With DFT-HSE06, we obtain for Sr3LaMnCrO8 (space group Amm2, No. 38) a calculated least direct gap of 3.60 eV.

Calculations on M-HoTaO4 with DFT-HSE06 (remark: 4f levels left out) yield a calculated least direct gap of 5.91 eV, a calculated band gap with spin-orbit coupling of 5.71 eV and a calculated least direct gap with spin-orbit coupling of 5.87 eV.

Calculations on SrMgSn(PO4)2 (space group P-1, No. 2) with DFT-HSE06 yield a calculated least direct gap of 4.63 eV, a calculated band gap with spin-orbit coupling of 4.61 eV and a calculated least direct gap with spin-orbit coupling of 4.61 eV.

Calculations on Ca2Al3Si3O13 (space group P21/m, No. 11) with DFT-HSE06 yield a calculated least direct gap of 1.83 eV.

Calculations on LiTlHgF4 (space group P21/m, No. 11) with DFT-HSE06 yield a calculated least direct gap of 3.64 eV, a calculated band gap with spin-orbit coupling of 3.44 eV and a calculated least direct gap with spin-orbit coupling of 3.61 eV.

With r2SCAN+U, we obtain for TlCuPuBr5 (space group C2/c) a calculated least direct gap of 1.08 eV and a calculated band gap with spin-orbit coupling of 1.18 eV.

Calculations on Ca2Bi2Se5 (space group P-3m1) with GW (G₀W₀@r2SCAN) yield a calculated least direct gap of 1.62 eV, a quasiparticle weight at valence top of 0.76, a quasiparticle weight at conduction bottom of 0.79, a calculated band gap with spin-orbit coupling of 0.93 eV and a calculated least direct gap with spin-orbit coupling of 0.93 eV.

Calculations on ordered Hg0.5Cd0.5F3 (space group R-3, No. 148) with DFT-HSE06 yield a calculated least direct gap of 2.18 eV and a calculated band gap with spin-orbit coupling of 2.14 eV.

Calculations on Er2CuB4O10 (space group P21/c, No. 14) with DFT-HSE06 (remark: 4f levels left out) yield a calculated least direct gap of 3.94 eV.

With DFT-HSE06, we obtain for C8H4N2O2 (space group P21/c, No. 14) a calculated least direct gap of 4.00 eV and a calculated band gap with spin-orbit coupling of 3.96 eV.

Calculations on Cs2RhBr4F2 (space group I4/mmm) with DFT-HSE06 yield a calculated least direct gap of 1.27 eV.

Calculations on GdCrVO6 (space group Cc, No. 9) with DFT-HSE06 yield a calculated least direct gap of 2.45 eV.

Calculations on VCl5 (space group P-1) with DFT-HSE06 yield a calculated least direct gap of 2.11 eV and a calculated band gap with spin-orbit coupling of 1.99 eV.

Calculations on Ba4InSbO8 (space group Cmmm, No. 65) with DFT-HSE06 yield a calculated least direct gap of 4.30 eV and a calculated band gap with spin-orbit coupling of 4.22 eV.

Calculations on CaTaWO6 (space group P42nm, No. 102) with DFT-HSE06 yield a calculated least direct gap of 1.51 eV.

Calculations on CdO (space group Fm-3m, No. 225) with GW (G₀W₀@HSE06) yield a calculated least direct gap of 2.53 eV, a quasiparticle weight at valence top of 0.77 and a quasiparticle weight at conduction bottom of 0.84. As measured, CdO (Fm-3m) has a smallest direct gap of 2.35 eV (295 K).

With HSE06+D3, we obtain for TiBrCl (space group R3m, No. 160) a calculated least direct gap of 2.62 eV and a density of 3.83 g/cm³.

With DFT-HSE06, we obtain for KSi2P3 (space group C2/c, No. 15) a calculated least direct gap of 1.77 eV and a calculated band gap with spin-orbit coupling of 1.68 eV.

With DFT-HSE06, we obtain for GaSe2 (space group P-1, No. 2) a calculated least direct gap of 1.73 eV and a calculated band gap with spin-orbit coupling of 1.66 eV.

Calculations on orthorhombic SrZrO3 (space group Pnma, No. 62) with DFT-HSE06 yield a calculated least direct gap of 5.34 eV and a calculated band gap with spin-orbit coupling of 5.31 eV.

Calculations on MgZn2N2 (space group P-3m1, No. 164) with DFT-HSE06 yield a calculated least direct gap of 1.46 eV, a density of 5.57 g/cm³ and an energy above competing phases of 76 meV/atom.

With DFT-HSE06, we obtain for BiCrNbO6 (space group Cmm2) a calculated least direct gap of 1.40 eV and a calculated band gap with spin-orbit coupling of 0.96 eV.

With DFT-HSE06, we obtain for K3NaSn3Se8 (space group P4/nbm) a calculated least direct gap of 2.40 eV, a calculated band gap with spin-orbit coupling of 2.29 eV and a calculated least direct gap with spin-orbit coupling of 2.29 eV. In the lab, K3NaSn3Se8 (tetragonal) shows a band gap of 2.2 eV.

With DFT-r2SCAN, we obtain for CaFeOSe (space group Pnma, No. 62) a calculated least direct gap of 1.35 eV. When CaFeOSe (polar orthorhombic layered polymorph (Cmc21)) is measured, the band gap is 2.11 eV (powder, diffuse reflectance UV-visible spectroscopy).